Computed values

* Zn2AgBO4 in I-42m, no. 121: DFT-r2SCAN O quadrupolar coupling magnitude 3.54 MHz, maximum oxygen nuclear quadrupole resonance (NQR) frequency 0.954 MHz
* Fe6Ti5Hf in Cmmm, no. 65: DFT-r2SCAN number of 5d electrons per hafnium atom in filled states 3.3, occupied Hf 5d band centre relative to E_F -2.89 eV, number of 3d electrons per titanium atom in filled states 2.9, occupied Ti 3d band centre relative to E_F -2.46 eV, number of 3d electrons per iron atom in filled states 7.0, occupied Fe 3d band centre relative to E_F -2.08 eV
* P6/mmm BaAg5(10-10) on P21/c ZrO2(110): r2SCAN+rVV10 with HSE06 band edges (remark: this method failed a lab check: a barrier's change between two metals on one substrate) E_c − E_F at the interface 1.10 eV, E_F − E_v at the interface 4.11 eV
* AuScBaS3 in Cmcm, no. 63: DFT-HSE06 effective mass of electrons 0.88 m₀
* Mg2Ir2In in Immm: DFT-r2SCAN unscreened plasma energy of the conduction electrons 3.98 eV, minimum principal-axis bare plasma energy ħω_p,min 2.55 eV, lowest plasmon energy 15.12 eV, −ε_1/ε_2 at 633 nm 0.07, solar absorptance of an opaque sample 46 %, light transmittance τ_v of a 10 nm layer 27 %
* Al2Ca2Se5 in P-3m1, no. 164, T = 600 K: r2SCAN+rVV10 size of cubic forces relative to harmonic forces in per cent for classical thermal motion 27, percentage contribution of four-phonon processes to the scattering of heat-carrying phonons 15, percentage of κ_lat carried by phonon coherences 4
* V on an InGaP2(001) substrate: DFT-r2SCAN interfacial energy γ -0.47 J/m²
* TiBaN2 in P4/nmm, no. 129: DFT-HSE06 calculated direct band gap 1.944 eV
* ZnSrO2 in Pnma, no. 62, Li atom occupying a Zn lattice site, growth conditions most conducive to defect formation: r2SCAN with HSE06 band edges (remark: further charges may be stable) E_form (E_F at midgap) -0.13 eV
* ScV4Al8 in I4/mmm, Zn substituting for Al (10-fold site), 1 in 16: DFT-r2SCAN D(E) averaged from about 0.4 eV below to about 0.4 eV above E_F 0.644 states/eV per atom
* 4H-SiC covered by a-Hf0.7Ca0.3O1.7: r2SCAN with hybrid band edges (remark: a learned potential made the glass) hole tunneling barrier 2.38 eV
* Sb2Te2Se in Immm, no. 71: DFT-PBEsol cell volume per atom 30.4 A^3/atom [experiment: Sb2Te2Se (R-3m): volume 30.32 Å³/atom (302 K, diffraction)]
* Fe2V4Si5 in Ibam, no. 72, T = 600 K: DFT-r2SCAN median mean free path of heat-carrying phonons 20 nm, v_median of heat-carrying phonons 4.2 km/s, median phonon lifetime (heat-carrying modes) 4.7 ps
* Ir3YBa4O12 in C2/m, no. 12: DFT-r2SCAN number of 2p electrons per oxygen atom in filled states 5.0, VBM-referenced center of mass of the occupied O 2p partial DOS -3.75 eV
* IrNiO4 in Cmmm, no. 65: DFT-r2SCAN largest atom-resolved magnetic moment 1.47 Bohr magnetons, magnetization 0.00 T, absolute value of the spin polarization at E_F 0.00 %, energy change from FM to the most stable non-FM ordering -16 meV per magnetic atom
* TaMnSrO5 in C2/c, no. 15: r2SCAN+U magnitude of the spin contribution to the manganese magnetic moment in the presence of SOC 3.20 Bohr magnetons